compound  space group  system  method  result  experimental value
monoclinic gallium oxide  -  sulfur–zirconium complex (S(O)–Zr(Ga))  r2SCAN meta-GGA  ΔE relative to the closest pair (lowest found, q = +1, d = 3.53 Å) -0.67 eV; ΔE relative to the closest pair (lowest found, q = +1, d = 3.65 Å) -0.80 eV; ΔE relative to the closest pair (lowest found, q = +1, d = 4.4 Å) -0.43 eV  -
cation-ordered rock-salt lithium orthoniobate  -  niobium on the lithium site  HSE06 hybrid DFT  E_ZPL (hole capture, initial charge +3) 3.02 eV; reorganisation energy λ for hole capture by a centre of charge +3 1.30 eV; average phonon energy for hole capture in charge state +3 69 meV; lower limit of the Huang-Rhys parameter for hole capture at q = +3 19.0; crossing-point barrier for nonradiative multiphonon hole capture by the center in charge state +3 0.56 eV; luminescence peak if a centre of charge +3 captures a hole radiatively 1.71 eV  -
Au3TiTe4  P-43m  -  PBEsol + SOC  r.m.s. band velocity at the Fermi level 0.33 ×10⁶ m/s; logarithmic average phonon frequency ω_log 6.8 meV; root-mean-square phonon energy ħω_2 weighted by electron–phonon coupling 12 meV; λ⟨ω²⟩ 78 meV²; phonon energy at 50% of the integrated e-ph coupling strength λ 5.7 meV; high-energy cut-off of the phonon spectrum 28 meV  -
Mn2WGa  Fm-3m  -  r2SCAN + SOC  Mn orbital moment for magnetization along the a axis 0.017 μ_B; W orbital moment for magnetization along the a axis -0.033 μ_B; Ga orbital moment for magnetization along the a axis 0.002 μ_B  -
I41/a SrWO4(001) on C2/m As2Te3(001)  -  -  r2SCAN+rVV10 with HSE06 band edges  valence band offset of the film with respect to the substrate -3.47 eV; conduction band offset of the film with respect to the substrate 1.82 eV  -
cubic scandium fluoride  -  oxygen incorporated on the fluorine sublattice  r2SCAN with HSE06 band edges  emission bandwidth at 300 K for electron capture by a center of charge 0 0.89 eV  -
RhPSe  Pmn21  -  r2SCAN meta-GGA  4d-projected electron count per Rh site in the occupied bands 8.1; rhodium 4d band centre (filled states only, valence band top at zero) -3.46 eV; 3p-projected electron count per P site in the occupied bands 3.3; phosphorus 3p band centre (filled states only, valence band top at zero) -4.31 eV; 4p-projected electron count per Se site in the occupied bands 4.3; selenium 4p band centre (filled states only, valence band top at zero) -4.44 eV  -
Bi1 O4 W1  Cmcm  -  r2SCAN+U  average volume per atom 13.7 Å³ per atom  -
Bi2 Se4 Sr1  R-3m  -  strained cells' levels (r2SCAN, without spin-orbit coupling)  CBM deformation potential E_def 3.4 eV  -
Zn2Mo3O8  P63mc  -  r2SCANh  computed band gap 2.72 eV  band gap 1.75 eV (polar hexagonal A2Mo3O8 (kamiokite type), single crystal, optical transmittance)
F19 Li3 Zr4  P-1  -  r2SCAN meta-GGA  elastic tensor component C24 11.8 GPa; elastic tensor component C25 -6.8 GPa; elastic tensor component C26 -2.2 GPa; elastic tensor component C34 8.6 GPa; elastic tensor component C35 6.6 GPa; elastic tensor component C36 -0.5 GPa  -
Sn2 Sr1 Te3  C2/m  phosphorus incorporated on the tellurium sublattice (site 1 of 2), sublattice concentration 1/15  GGA-PBEsol  substitution energy E_sub 1.26 eV  -
Hg1 Ni1  Pm-3m  biaxially strained by -2.25% in the (001) plane, cell otherwise fixed  vdW-DF2  min. optical phonon freq. at Γ (imag. as negative) 142.8 1/cm  -
Co2 Si3 Ti3  Cmcm  +1.2% strain applied along the [010] axis  r2SCAN meta-GGA  length of lattice vector a 3.648 Å; unit cell dimension b 9.738 Å; c-axis lattice parameter 12.16 Å; mass per unit volume 5.317 g/cm3; ⟨d_NN⟩ 2.355 Å; min. Co–1NN distance 2.203 Å  -
Cl2 Cs2 F4 Ti1  C2/m  under biaxial strain of +0.8% in the (001) plane  GGA-PBEsol  strain energy 0.192 meV/atom; mean biaxial stress (tension positive) 0.146 GPa  -
Er1 Ga6  P4/nbm  -  r2SCAN meta-GGA  free-carrier plasma energy without interband screening 4.74 eV; minimum unscreened ħω_p over polarizations 3.40 eV; position of the lowest plasmon resonance 14.20 eV; Q_LSP (−ε′/ε″) at 633 nm 0.05; percentage of solar radiation absorbed by an opaque slab 34 %; luminous transmittance T_lum for a 10 nm thin film 11 %  -
Br2 H2 Hg1 Se1  Cmc2_1  -  r2SCAN+rVV10  hole effective mass along [100] 1.3 m₀; c-axis hole effective mass 2.3 m₀; effective mass of holes in the b direction 8.0 m₀  -
In2S3 (indium sulfide)  C2/m  under biaxial strain of +1% in the (001) plane  r2SCAN meta-GGA  computed smallest direct gap 1.393 eV  unstrained In2S3 (β, I41/amd): smallest direct gap 2.03 eV (300 K, optical)
Ba2 O6 Sc1 Tc1  C2/m  -  r2SCAN meta-GGA  5p-projected electron count per Ba site in the occupied bands 5.9; band center ε_5p − E_F of occupied Ba states -12.22 eV; 3d-projected electron count per Sc site in the occupied bands 1.3; band center ε_3d − E_F of occupied Sc states -3.87 eV; 4d-projected electron count per Tc site in the occupied bands 4.5; band center ε_4d − E_F of occupied Tc states -4.53 eV  -
Ag2 Ba2 S2 Se1  C2/m  -  GGA-PBEsol  v_t (polycrystal) 1.906 km s⁻¹; θ_D from the mean sound velocity 210.8 K  -
Cd1 Te3 Zn2  Cc  vanadium incorporated on the zinc sublattice, 4a site at x = 0.0, y = 0.25, z = 0.5, growth conditions giving the lowest defect formation energy  r2SCAN+rVV10 with HSE06 band edges  energy of defect formation with the Fermi level at the gap centre 1.16 eV  -
Li6 N1 O17 Ta6  P1  -  MVS  largest atomic spin magnetic moment 0.551 μ_B  -
Ba2Mg16Ag  R3m  -  r2SCAN meta-GGA  Ba 5d partial density of states at the Fermi level per eV per Ba atom 1.33; Ag 4d partial density of states at the Fermi level per eV per Ag atom 0.027  -
KBiO3 (potassium bismuthate)  R-3c  -  r2SCAN meta-GGA  B_0 106 GPa  -